DFT results

Calculations on stannite SnHgCu2S4 with r²SCAN yield a convex hull distance ΔE_hull of 6 meV atom⁻¹, an atomization energy per atom of 3.30 eV/atom, a density of states at the Fermi level of 0.003 per eV per atom, a bare Sommerfeld coefficient of 0.064 mJ/(mol K²), a mass per unit volume of 5.59 g/cm³ and a ΔHf (incl. SOC) of -0.387 eV/atom. When it is measured, the density is 5.56 g/cm³ (tetragonal, experimental density).
Calculations on TlLi (Pm-3m) with r²SCAN yield a convex hull distance ΔE_hull of 0.0 meV atom⁻¹, an atomization energy per atom of 2.08 eV/atom, a density of states at the Fermi level of 0.33 per eV per atom, a bare Sommerfeld coefficient of 1.56 mJ/(mol K²), a mass per unit volume of 8.57 g/cm³ and a ΔHf (incl. SOC) of -0.296 eV/atom. When it is measured, the formation enthalpy is -53.55 kJ/mol, or -0.2775 eV/atom (293 K, quoted from Kubaschewski).
With r²SCAN, we obtain for Al2Zn2MgSr (P-3m1) a convex hull distance ΔE_hull of 62 meV atom⁻¹, an atomization energy per atom of 2.48 eV/atom, a density of states at the Fermi level of 0.35 per eV per atom, a bare Sommerfeld coefficient of 4.92 mJ/(mol K²) and a mass per unit volume of 3.85 g/cm³.
Calculations on Ga4Rh2RuY (R-3m) with r²SCAN yield a convex hull distance ΔE_hull of 55 meV atom⁻¹, an atomization energy per atom of 4.76 eV/atom, a density of states at the Fermi level of 0.32 per eV per atom, a bare Sommerfeld coefficient of 6.00 mJ/(mol K²) and a mass per unit volume of 8.62 g/cm³.